At the r2SCAN+D3(BJ) level, CdI2-type zirconium diselenide shows a lattice parameter along the a axis of 3.785 Å, a length of lattice vector c of 6.170 Å, a volumetric mass density of 5.404 g/cc, a nearest-neighbor distance averaged over all atoms of 2.689 Å and a mean Se–neighbor distance (3 nearest neighbors) of 2.689 Å. In experiments on it, a = 3.8, c = 6.19 Å (CdI2 type (C6)) and the density is 5.47 g/cm³.
According to r²SCAN, Ag10PtAu (Fmmm) has a lattice parameter along the a axis of 5.728 Å, a cell parameter along the b axis of 8.283 Å, a length of lattice vector c of 17.27 Å, a volumetric mass density of 11.92 g/cc, a nearest-neighbor distance averaged over all atoms of 2.856 Å and a minimum first-shell distance around Au of 2.864 Å.
According to r²SCAN, cubic tungsten trioxide has a lattice parameter along the a axis of 3.796 Å. As measured, it has a = 3.772 Å (powder).
According to r²SCAN, BiRb<sub>2</sub>CsF<sub>6</sub> (R3) (ε<sub>biax</sub> = +1% in the (0001) plane) has a lattice parameter along the a axis of 7.017 Å, a length of lattice vector c of 16.48 Å, a volumetric mass density of 4.444 g/cc, a nearest-neighbor distance averaged over all atoms of 2.438 Å, a minimum first-shell distance around F of 2.202 Å and a maximum distance from F to its first-shell neighbors of 2.342 Å.
At the GGA-PBEsol level, MnMgTe<sub>2</sub> (P-4m2) (remark: not the ground state) shows a lattice parameter along the a axis of 4.494 Å, a length of lattice vector c of 6.303 Å, a volumetric mass density of 4.362 g/cc, a nearest-neighbor distance averaged over all atoms of 2.724 Å and a mean Te–neighbor distance (4 nearest neighbors) of 2.745 Å.
At the B3LYP level, MnP-type nickel monosilicide (Pnma) shows a lattice parameter along the a axis of 5.173 Å, a cell parameter along the b axis of 3.387 Å and a length of lattice vector c of 5.638 Å. As measured, NiSi (Pnma) has a = 5.186, b = 3.331 Å (orthorhombic Pnma, Pnma setting, powder XRD, on the paper's own axes).
At the r²SCAN level, a Mo atom occupying a Hf lattice site in Ni<sub>9</sub>Hf<sub>2</sub>As (P4/mmm) (1 out of 8) shows a lattice parameter along the a axis of 3.652 Å, a length of lattice vector c of 10.85 Å, a mean dopant–neighbour distance over the 12 closest atoms of 2.534 Å and a relative change in volume per atom of -0.573 %.
According to r²SCAN, a Cl atom occupying a S lattice site (site 5 of 6) in ordered ZnS<sub>0.75</sub>Te<sub>0.25</sub> (Cm) (1 out of 12) has a lattice parameter along the a axis of 26.05 Å, a cell parameter along the b axis of 3.991 Å, a length of lattice vector c of 6.839 Å, a mean dopant–neighbour distance over the 4 closest atoms of 2.594 Å and a relative change in volume per atom of 2.200 %.
According to r²SCAN, Ga<sub>4</sub>CaO<sub>7</sub> (C2/c) (uniaxial strain ε = +1% along [010]) has a lattice parameter along the a axis of 13.09 Å, a cell parameter along the b axis of 9.239 Å, a length of lattice vector c of 5.623 Å, a volumetric mass density of 4.353 g/cc, a nearest-neighbor distance averaged over all atoms of 1.874 Å and a minimum first-shell distance around Ga of 1.813 Å.
According to r²SCAN, In<sub>2</sub>Cu<sub>4</sub>TiMg (P4/mmm) has a lattice parameter along the a axis of 4.428 Å and a length of lattice vector c of 6.226 Å.
At the GGA-PBEsol level, praseodymium oxysulfide (P-3m1) (ε<sub>biax</sub> = +1.5% in the (11-20) plane) shows a lattice parameter along the a axis of 3.917 Å, a length of lattice vector c of 6.780 Å, a volumetric mass density of 6.461 g/cc, a nearest-neighbor distance averaged over all atoms of 2.443 Å, a minimum first-shell distance around Pr of 2.319 Å and a maximum distance from Pr to its first-shell neighbors of 2.363 Å. Experimentally, unstrained Pr2O2S (hexagonal, P-3m1) has a = 3.974, c = 6.825 Å and a density of 6.16 g/cm³.
According to r²SCAN, EuGe2-type strontium digermanide has a lattice parameter along the a axis of 4.122 Å and a length of lattice vector c of 5.169 Å. In the lab, it shows a = 4.104, c = 5.165 Å (experimental value quoted from Evers et al.).
According to r²SCAN, Ni<sub>7</sub>W (P-6m2) (uniaxial strain ε = -1.5% along [1-100]) has a lattice parameter along the a axis of 4.964 Å, a length of lattice vector c of 4.077 Å, a volumetric mass density of 11.23 g/cc, a nearest-neighbor distance averaged over all atoms of 2.458 Å, a minimum first-shell distance around Ni of 2.437 Å and a maximum distance from Ni to its first-shell neighbors of 2.573 Å.
According to vdW-DF3-opt2, AgSbO3 (Fd-3m) has a lattice parameter along the a axis of 10.349 Å. Measurements on it find a = 10.32 Å (pyrochlore type, X-ray powder diffraction).
According to HSE06+D3, C<sub>7</sub>H<sub>6</sub>Cl<sub>4</sub>N<sub>2</sub>O<sub>2</sub> (Cc) (8 GPa) has a lattice parameter along the a axis of 5.055 Å, a cell parameter along the b axis of 15.91 Å, a length of lattice vector c of 10.62 Å, a volumetric mass density of 2.271 g/cc, a nearest-neighbor distance averaged over all atoms of 1.258 Å and a minimum first-shell distance around C of 1.075 Å.
At the r²SCAN level, TlBiS2 (R-3m) shows a lattice parameter along the a axis of 4.122 Å and a length of lattice vector c of 22.270 Å. Experimentally, TlBiS2 (R-3m) has a = 4.15 Å (rhombohedral).
At the r²SCAN level, CuTiZr<sub>2</sub> (P4/mmm) shows a lattice parameter along the a axis of 3.098 Å, a length of lattice vector c of 7.806 Å, a volumetric mass density of 6.515 g/cc, a nearest-neighbor distance averaged over all atoms of 2.893 Å, a minimum first-shell distance around Cu of 2.852 Å and a maximum distance from Cu to its first-shell neighbors of 3.098 Å.
At the B3LYP level, zirconium trichloride (P6<sub>3</sub>/mcm) (remark: it relaxed far from the starting structure) shows a lattice parameter along the a axis of 10.433 Å and a length of lattice vector c of 6.179 Å. In experiments on it, a = 6.38 Å (β-TiCl3 type, X-ray diffraction).
According to r2SCAN+D3(BJ), Sb<sub>4</sub>S<sub>3</sub> (R-3m) has a lattice parameter along the a axis of 4.016 Å, a length of lattice vector c of 78.86 Å, a volumetric mass density of 5.275 g/cc, a nearest-neighbor distance averaged over all atoms of 2.759 Å, a minimum first-shell distance around S of 2.677 Å and a maximum distance from S to its first-shell neighbors of 2.914 Å.
At the r2SCAN+rVV10 level, H<sub>3</sub>Sn<sub>2</sub>PCO<sub>3</sub>Cl<sub>2</sub> (P-1) shows a lattice parameter along the a axis of 4.699 Å, a cell parameter along the b axis of 6.059 Å and a length of lattice vector c of 13.56 Å.
According to r2SCAN+rVV10, pyrite-type SiAs2 (Pa-3) has a lattice parameter along the a axis of 6.036 Å. Measurements on it find a = 6.023 Å (diffraction).
According to GGA-PBEsol, HgTe (F-43m) has a lattice parameter along the a axis of 6.512 Å, a volumetric mass density of 7.894 g/cc and a nearest-neighbor distance averaged over all atoms of 2.820 Å. In experiments on it, a = 6.46 Å (coloradoite, cubic) and the density is 8.17 g/cm³.
According to GGA-PBEsol, NiCo<sub>2</sub>Ru<sub>3</sub> (P3m1) has a lattice parameter along the a axis of 2.625 Å, a length of lattice vector c of 12.16 Å, a volumetric mass density of 10.98 g/cc, a nearest-neighbor distance averaged over all atoms of 2.498 Å and a minimum nearest-neighbour distance of 2.412 Å.
At the revTPSS level, brownmillerite Co<sub>2</sub>Sr<sub>2</sub>O<sub>5</sub> (Ima2) shows a lattice parameter along the a axis of 16.083 Å, a cell parameter along the b axis of 5.436 Å and a length of lattice vector c of 5.368 Å. As measured, it has a = 5.47, b = 5.574, c = 15.745 Å (brownmillerite, on the paper's own axes).